crystal, space group, case, theory, remark, result, experiment
Zn3WN4, Pmn21, -, HSE06, -, theoretical least direct gap 4.04 eV; theoretical band gap with spin-orbit coupling 3.83 eV; density 7.36 g/cm³; energy above competing phases -126 meV/atom, "band gap 4.0 eV (powder, diffuse reflectance)"
cubic Laves phase YbFe2, -, -, r2SCAN, -, shear modulus 34.6 GPa; Young's modulus 89.4 GPa; Poisson ratio 0.29; density 9.48 g/cm³; hydrostatic bulk modulus 71.4 GPa; universal anisotropy index 0.05, -
Ge2Sn3, #160, -, PET-OMAD-S (machine-learned potential), -, lowest optical phonon at the zone centre (negative if imaginary) 26.79 cm⁻¹, -
In2VTe4, #164, -, r2SCAN+rVV10, the magnetic order is undecided, magnetic moment 0.00 μB/atom, -
K8Sr8Zr3Ti5Ru8O48, #160, -, r2SCAN, -, magnetic moment 0.00 μB/atom, -
LiPd6Bi, P4/mmm, -, r2SCAN, -, reflectance (450 nm) 61 %; reflectance (550 nm) 64 %; reflectance (633 nm) 64 %; reflectance (650 nm) 64 %, -
Cu3SbSe4, #215, -, HSE06, -, theoretical band gap 0.00 eV, Cu3SbSe4 (I-42m): band gap 0.31 eV
I4/mmm Pt2Si(101) on I-42d SiO2(001), -, -, r2SCAN+rVV10 with HSE06 band edges, this method failed a lab check: a barrier's change between two metals on one substrate, electron barrier 3.72 eV; hole barrier 4.10 eV, -
Ge2Si, #139, -, AM05, -, density of states within about 0.2 eV of the Fermi level 0.434 states/eV per atom; mean Fermi velocity 11.67 10⁵ m/s, -
TiGe2O6, #15, evaluated at temperature T = 300 K, r2SCAN, -, lattice thermal conductivity 3.3 W/(m K); isotopically pure lattice thermal conductivity 3.3 W/(m K); lattice thermal conductivity in 100 nm grains 2.8 W/(m K); lattice thermal diffusivity 1.5 mm²/s; isochoric heat capacity 2.28 MJ/(m³ K); heat capacity weighted anharmonic linewidth percent of frequency 2.7, -
MnSnSb(010), #69, "outermost layer half a layer of Sb, subsurface Sn", r2SCAN, -, moment within spheres of topmost atoms (Mn) 3.72 μB, -
Ca2ZrIr4Ge3, #115, -, r2SCAN, -, reflectance (450 nm) 47 %; reflectance (550 nm) 44 %; reflectance (633 nm) 48 %; reflectance (650 nm) 49 %, -
PtRh3Cu2Al6, #107, -, PBEsol, -, density of states within about 0.4 eV of the Fermi level 0.329 states/eV per atom; shear modulus (Hill average) 71.76 GPa; Young's modulus (Hill average) 189.9 GPa; highest zone-centre vibration of the computed cell 362.1 cm⁻¹; Poisson's ratio (Hill average) 0.323; longitudinal speed of sound in a polycrystal 5.758 km/s, -
Th2TaNbN6, #14, -, r2SCAN shifted to the HSE06 gap, -, theoretical onset above band gap 0.18 eV; onset of direct absorption at 10 per μm 1.87 eV; direct absorption at 589 nm 22 per μm; efficiency of an ideal solar cell 0.5 μm thick by direct absorption 28.4 %, -
Ti5Ga2C3(0001), #166, "outermost layer Ga, subsurface Ti and C", r2SCAN, -, work function 4.51 eV, -
Ir2Si, #62, -, r2SCAN, -, mean linear thermal expansion (1000 K) 7.8 ppm/K; mean linear thermal expansion (1300 K) 7.9 ppm/K, -
Bi3InSn2Se8, #12, free holes, r2SCAN with spin–orbit coupling, "The undoped crystal's own electrons and holes change the coefficient by 10 μV/K or more up to 10²⁰ per cm³ at 300 K, up to 10²⁰ at 600 K and up to 10²¹ at 900 K, and the second set's often at heavier doping and lower temperature too. Those values, of which some even have their sign reversed, hang on the gap, and on giving electrons and holes the same relaxation time. r2SCAN usually makes a gap too narrow. HSE06 gives these bands a gap of 0.08 eV", Seebeck coefficient at 600 K (doping 1e+20 per cm³) 79 μV/K; Seebeck coefficient at 600 K (doping 1e+21 per cm³) 94 μV/K, -
MgV2Te2O10, #2, -, r2SCAN, -, "electrons per atom (filled shells, O 2p) 4.9; band centre from the valence band top (filled shells, O 2p) -2.82 eV", -
CsMgAsS3, #11, -, r2SCAN+rVV10, -, electron effective mass 0.49 m_e, -
beta-NaLiSO4, P31c, -, r2SCAN, -, electron Frohlich coupling 3.87; electron polaron binding 205 meV; electron polaron mass 1.4 m_e; mean longitudinal polar phonon 50 meV, -
rubidium trisulfide(010), #36, "outermost layer Rb, subsurface Rb and 2 S", r2SCAN+rVV10, -, filled surface states above valence top 0.30 eV; tensile surface stress averaged over directions 0.2 N/m, -
BiInTe2, R3m, interstitial Bi, HSE06, "further charges may be stable; The perfect crystal gains by a distortion that a defect or a carrier set off in another calculation, so it is probably unstable at 0 K, and these numbers are for the undistorted form", transition level above valence band (+1/0) 0.15 eV; transition level below conduction band (+1/0) 0.00 eV, -
CsNdCdTe3, #63, -, r2SCAN+rVV10, -, "electrons per atom (filled shells, Cs 5p) 6.0; band centre from the valence band top (filled shells, Cs 5p) -8.39 eV; electrons per atom (filled shells, Nd 5d) 1.9; electrons per atom (filled shells, Cd 4d) 10; band centre from the valence band top (filled shells, Cd 4d) -8.47 eV; electrons per atom (filled shells, Te 5s) 1.8", -
Sr5Ca3MnFe7O24, #8, -, r2SCAN+U, -, mean Bader charge (Sr) 1.62 e; mean Bader charge (Ca) 1.64 e; mean Bader charge (Mn) 1.97 e; mean Bader charge (Fe) 1.97 e; mean Bader charge (O) -1.20 e, -